## CrAsSe4 (space group C2/m)
HSE06 results
computed energy band gap: 0.00 eV

## Ba2InSnTe5 (space group Cmc2_1)
HSE06 results
computed energy band gap: 0.00 eV

## C8H10FN3O5 (space group P21)
r2SCAN+rVV10 results
computed energy band gap: 3.34 eV

## Al10Si2O19 (space group Cmc2_1)
HSE06 results
computed energy band gap: 5.33 eV

## chromic anhydride (CrO3) (space group C2/c)
r2SCAN+rVV10 results
computed energy band gap: 2.56 eV
experimental value: CrO3 (phase not stated): optical gap = 2.0 eV (crystalline phase)

## TaNb(PO4)3 (space group R3c)
HSE06 results
computed energy band gap: 1.58 eV

## ZnSnxGe1−xP2 (x = 0.125) (space group I-42d), configurationally random alloy
HSE06 results
computed energy band gap: 1.88 eV

## Cs2Sr3I8 (space group C2/m)
GW (G₀W₀@r2SCAN) results
computed energy band gap: 6.55 eV

## Ba4PtP (space group P2/m), +1% biaxial strain in the (010) plane, other dimensions held
HSE06 results
computed energy band gap: 0.00 eV

## Sr2Rh3Ir2B4 (space group Fmmm)
r2SCAN results
computed energy band gap: 0.00 eV

## Ag2InGaTe4 (space group I-4)
HSE06 results
computed energy band gap: 1.13 eV
experimental value: AgGa0.5In0.5Te2 (alloy, I-42d): band gap = 1.14 eV (film, optical absorption)

## C12H8CuN4S2 (space group C2/c)
HSE06 results
computed energy band gap: 2.97 eV

## C3H6CrN2O6 (space group P21/m)
DD-RSH-CAM results
computed energy band gap: 4.94 eV

## NaBaSeF (space group P4/nmm)
HSE06 results
computed energy band gap: 3.85 eV

## Ti3Si4 (space group Cmcm)
r2SCAN results
computed energy band gap: 0.00 eV

## TiV5 (space group Cmmm)
r2SCAN+D3(BJ)-ATM results
computed energy band gap: 0.00 eV